Simulation summary

Task: estimate the r2SCAN result for W$_{2}$TiTa [P4/mmm, no. 123] (periodic 1/1 multilayer).
Answer: volume 16 Å³ per atom

Q: What does SevenNet-l3i5 (machine-learned potential) give for bismuth niobate (BiNbO$_{4}$) [C2/c, no. 15]?
A: The volume is 14 Å³ per atom.
In experiments on BiNbO4 (P-1), the volume is 13.55 Å³/atom (diffraction).

Q: What does PBEsol give for GdNiIn4Ge2 [R-3m]?
A: The volume is 22 Å³ per atom.

Task: estimate the HSE06 result for InAuTe$_{4}$ [C2/m, no. 12].
Answer: volume 31 Å³ per atom

Q: What does SevenNet-l3i5 (machine-learned potential) give for NiPd$_{3}$Fe$_{3}$Mn [Pmm2, no. 25]?
A: The volume is 13 Å³ per atom.

Q: What does r2SCAN+SOC give for Pt$_{3}$Ru$_{2}$ [R-3m, no. 166]?
A: The volume is 15 Å³ per atom.

Task: estimate the r2SCAN+rVV10 result for Ag$_{5}$YBa$_{2}$Se$_{6}$ [C2/m, no. 12].
Answer: volume 25 Å³ per atom

Task: estimate the r2SCAN result for GaAgMg [P-6m2, no. 187].
Answer: volume 18 Å³ per atom

Task: estimate the PET-OMat-S (machine-learned potential) result for V5OsSi2 [P-4m2].
Answer: volume 13 Å³ per atom

Task: estimate the PET-MAD-S 1.6 (machine-learned potential) result for Ag2CdSnS2Se2 [Ama2].
Answer: volume 27 Å³ per atom

Task: estimate the r2SCAN+rVV10 result for PdTe$_{4}$ [C2/c, no. 15].
Answer: volume 31 Å³ per atom

Task: estimate the rev-vdW-DF2 result for AlBrI2 [P-1].
Answer: volume 39 Å³ per atom

Q: What does r2SCAN give for RhSc$_{2}$O$_{5}$ [C2/c, no. 15]?
A: The volume is 12 Å³ per atom.

Q: What does r2SCAN give for Rh$_{9}$TaZr$_{2}$ [P-3m1, no. 164]?
A: The volume is 15 Å³ per atom.

Task: estimate the HSE06 result for MnCoRhSn [Pmmm] (remark: doubtful: it relaxed to a cell whose proportions differ from the given one's by over 8%).
Answer: volume 15 Å³ per atom

Q: What does r2SCAN+D3(BJ) give for ScAcSeO$_{6}$ [P312, no. 149]?
A: The volume is 14 Å³ per atom.

Q: What does PBEsol give for Nb3W3Mo2 [Cmm2]?
A: The volume is 16 Å³ per atom.

Task: estimate the HSE06+D3(BJ) result for C$_{6}$Cl$_{4}$O$_{2}$ [P2$_{1}$/c, no. 14].
Answer: volume 17 Å³ per atom
In experiments on it, the volume is 16.71 Å³/atom (123 K, diffraction).

Q: What does PET-OMAD-S (machine-learned potential) give for Au$_{5}$Y [P4/mmm, no. 123]?
A: The volume is 19 Å³ per atom.

Task: estimate the r2SCAN+rVV10 result for CaRbBr$_{2}$Cl [P4/mbm, no. 127].
Answer: volume 33 Å³ per atom

Task: estimate the AM05 result for SnSr$_{2}$S$_{3}$F$_{2}$ [Pnma, no. 62].
Answer: volume 21 Å³ per atom
In the lab, SnSr2S3F2 (Pnma) shows a volume of 20.79 Å³/atom (diffraction).

Q: What does PBEsol give for cubic titanium hydride?
A: The volume is 7 Å³ per atom.
As measured, it has a volume of 7.25 Å³/atom (diffraction).

Q: What does r2SCAN+rVV10 give for AlHf$_{6}$P$_{2}$ [I4/mmm, no. 139]?
A: The volume is 20 Å³ per atom.

Task: estimate the r2SCAN+U result for Zn2MnV3O8 [C2/m].
Answer: volume 11 Å³ per atom

Task: estimate the r2SCAN result for Zn2Si2SbAs3 [C2].
Answer: volume 23 Å³ per atom

Task: estimate the r2SCAN+SOC result for TaMo4 [I4/m] (+1.2% biaxial strain in the (001) plane).
Answer: volume 16 Å³ per atom

Q: What does r2SCAN give for Sr2Pt6Ge3 [P-62m]?
A: The volume is 19 Å³ per atom.

Task: estimate the r2SCAN result for Ca2Pd4Ge3Sb [P-4m2].
Answer: volume 20 Å³ per atom

Task: estimate the r2SCAN result for Pd$_{6}$Pt$_{2}$Mn [C2/m, no. 12] (remark: not the ground state).
Answer: volume 15 Å³ per atom

Task: estimate the r2SCAN result for Cu5Ga4 [P-1].
Answer: volume 13 Å³ per atom

Task: estimate the r2SCAN result for TiMoSi2 [Pmc21].
Answer: volume 14 Å³ per atom

Q: What does r2SCAN+rVV10 give for Sr6Bi2ON [Fm-3m]?
A: The volume is 28 Å³ per atom.